DFT results

Within HSE12s, the (001) surface of MgY2Se3 in I4/mmm (8.6 Å film) is found to have a density of states within about 0.2 eV of the Fermi energy of 0.510 states/eV per atom.

Cs3Ag2ScF9 in P-3m1 was studied in DFT-r2SCAN, where its total magnetic moment per atom equals 0.07 Bohr magnetons per atom.

tetragonal WPt5 in No. 123 was studied in PET-OMat-S (machine-learned potential), where its minimum optical phonon frequency ω_min at the Γ point (imaginary modes negative) equals 46.34 cm^-1.

Within r²SCAN + SOC, holes in orthorhombic lead zirconate in No. 55 is found to have a maximum PF/τ at room temperature of 11 ×10¹⁰ W/(m K² s), a maximum PF/τ at 600 K of 22 ×10¹⁰ W/(m K² s) and a maximum PF/τ at 900 K of 28 ×10¹⁰ W/(m K² s).

1T-platinum disulfide in No. 164 (+1.12% shear strain between [1-100] and [0001]) was studied in HSE06+D3, where its mean NN distance equals 2.370 angstrom, its minimum distance from S to its nearest neighbors equals 2.370 angstrom and its longest center-to-vertex distance in the S coordination polyhedron equals 2.372 angstrom.

Within r²SCAN+U+rVV10, trigonal TlSnVBr6 in No. 149 is found to have a Sn spin moment magnitude (with SOC) of 0.16 μ_B and a V spin moment magnitude (with SOC) of 2.39 μ_B.

Within r²SCAN with HSE06 band edges, the point defect Mg_{Cu} in monoclinic Cu2GaAlSe2S2 in No. 5 (site 2a at 0 0 0, in the growth that favours it most) (remark: further charges may be stable) is found to have a formation energy with the Fermi level at midgap of 0.52 eV.

monoclinic Ag2CuMnO4 in No. 10 was studied in r²SCAN+U, where its hull distance equals 5 meV/atom and its density equals 6.90 g/cc.

Within DFT-r2SCAN, a (100)-oriented monoclinic SrCa3Cu surface in No. 11 (top layer Sr, then Ca) is found to have a surface formation energy of 0.45 J m-2.

Within r²SCAN+rVV10 with HSE06 band edges, the point defect V_{Se} in tetragonal Cd4Te2SeS in No. 121 (in the growth that favours it most) (remark: further charges may be stable) is found to have a defect formation energy of the +2 charge state for E_F at the valence band edge of -0.33 eV and a defect formation energy of the 0 charge state for E_F at the valence band edge of 1.46 eV.

Within DFT-r2SCAN, rhombohedral Na3PdSc3O8 in No. 166 is found to have an energy separation between the two highest valence bands of 0.10 eV.

Within r²SCAN+rVV10 with HSE06 band edges, the point defect N_{P} in monoclinic Ba3SnP3 in No. 14 (site 4e at 0.34 0.03 0.08) (remark: further charges may be stable) is found to have a zero-phonon transition energy for hole capture by the q = -2 defect of 0.93 eV, a Franck–Condon shift for hole capture at charge -2 of 0.39 eV, an avg. phonon energy (h⁺ capture at q = -2) of 25 meV, a lower-bound Huang-Rhys factor for capture of a hole by the defect with charge -2 of 16.0, a crossing-point barrier for nonradiative multiphonon hole capture by the center in charge state -2 of 0.18 eV and a PL peak position for radiative hole capture by the -2 charge state of 0.54 eV.

tetragonal Cd2GeSiP4 in No. 82 was studied in DFT-r2SCAN, where its mean atomic volume equals 21.8 A^3/atom.

SiO2 in C2/c was studied in DFT-r2SCAN, where its E_g (r2SCAN, no SOC) equals 6.43 eV. Experiment gives SiO2 (phase not stated) a band gap of 8.95 eV.

The (111) surface of NiNb2O6 in P42/mnm was studied in r²SCAN+U, where its surface formation energy equals 1.17 J m-2.

Ca4HgSn2 in R-3m was studied in DFT-r2SCAN, where its formation energy equals -0.74 eV atom⁻¹.

Within DFT-r2SCAN, monoclinic Rb2Cu2ThS4 in No. 12 is found to have an energy separation between the two highest valence bands of 0.21 eV.

Within DFT-HSE06, the point defect Na_{Ti} in rutile (titanium dioxide) is found to have an ε(+/3-) − E_v of 0.77 eV and an E_c − ε(+/3-) of 2.63 eV.

tetragonal MoCrB2 in No. 119 was studied in DFT-r2SCAN, where its total magnetic moment per atom equals 0.00 Bohr magnetons per atom.

orthorhombic MnThTe3 in No. 63 was studied in r²SCAN+rVV10, where its root-mean-square displacement of Mn along one axis at 0 K equals 0.057 angstrom, its root-mean-square displacement of Th along one axis at 0 K equals 0.032 angstrom and its root-mean-square displacement of Te along one axis at 0 K equals 0.039 angstrom.

AlB2-type lutetium diboride was studied in DFT-r2SCAN, where its a equals 3.231 angstrom, its unit cell dimension c equals 3.688 angstrom, its density equals 9.791 g/cc, its mean NN distance equals 2.118 angstrom and its average distance between Lu and its 12 nearest neighbours equals 2.623 angstrom. As measured, it has a = 3.246, c = 3.704 Å (hexagonal) and a density of 9.76 g/cm³ (AlB2 type, calculated from lattice constants).

Within r²SCAN+rVV10, rhombohedral Rb2Er(SeO3)F3 in No. 160 is found to have a density of 5.28 g/cc and a decomposition energy (negative if stable) of 47 meV/atom.

Within SevenNet-l3i5 (machine-learned potential), hexagonal Zr3Sn in No. 194 is found to have a mean atomic volume of 22.4 A^3/atom. Measurements on Zr3Sn (Pm-3n) find a volume of 22.31 Å³/atom (diffraction).

Within DFT-r2SCAN, tetragonal HfNb5Mo4 in No. 123 is found to have a bulk modulus B of 193 GPa.